DFT results

ScReC2 (P63/mmc), element: Re
functional: DFT (r2SCAN)
average Re 4f7/2 screening shift: 0.35 eV

Al2 Sc1 Zr1 (Amm2, orthorhombic)
functional: DFT (r2SCAN)
remark: the magnetic order is undecided
total magnetic moment per atom: 0.00 μB/atom

KMnWF6 (P4mm)
functional: r2SCAN+U
ρ: 4.41 g/cc

Rb2W4O13 (P1)
functional: DFT (r2SCAN)
atomic volume: 14.8 Å^3/atom

SbAsI3Br3 (R3)
functional: r2SCAN+rVV10
atomic volume: 37.3 Å^3/atom

Be1 N2 W1 (R3m, rhombohedral)
functional: DFT (r2SCAN)
m*e along the lightest axis: 0.65 mₑ
m*e along the heaviest axis: 1.14 mₑ
DOS effective mass of electrons mde: 3.07 mₑ
energy of the next band above the CBM at the same k-point, relative to the CBM: 0.99 eV
minimum energy separation to the next conduction band for states near the CBM: 0.59 eV
hole effective mass in the lightest direction: 0.35 mₑ

Hf1 P2 (Pnma, orthorhombic)
functional: DFT (r2SCAN)
energy width of the hyperbolic regime: 0.00 eV
C*ab: 2
CIE 1976 lightness (L*): 74
CIELAB red–green component: 0.00
CIE b*: -2
minimum plasma frequency over polarization directions: 1.49 eV

AgAlO2 (P63/mmc), at 4 GPa
functional: DFT (PBEsol)
lowest zone-centre optic mode frequency (negative when imaginary): 45.10 cm-1
orientation-averaged phonon thermal conductivity at 300 K: 50.70 W/(m K)
κph(300 K) perpendicular to the c axis: 55.25 W/(m K)
κL along the c axis at 300 K: 41.61 W/(m K)
isotopically pure lattice thermal conductivity κ_pure at 300 K, averaged over x, y and z: 51.37 W/(m K)

rock-salt SrSe (Fm-3m, cubic)
functional: DFT (LDA)
calculated band gap: 1.90 eV
measured: band gap = 3.81 eV (single crystal, optical spectra)

trigonal Cs3Sb2Br9 (P-3m1, trigonal)
functional: DFT (r2SCAN)
ρ: 4.18 g/cc
cohesive energy of the solid: 2.72 eV/atom

Si1 Sn1 (Imm2, orthorhombic)
functional: MACE-MPA-0 (machine-learned potential)
atomic volume: 28.9 Å^3/atom

Cl6 Na2 Re1 (P-1, triclinic)
functional: r2SCAN+rVV10
total magnetic moment per atom: 0.00 μB/atom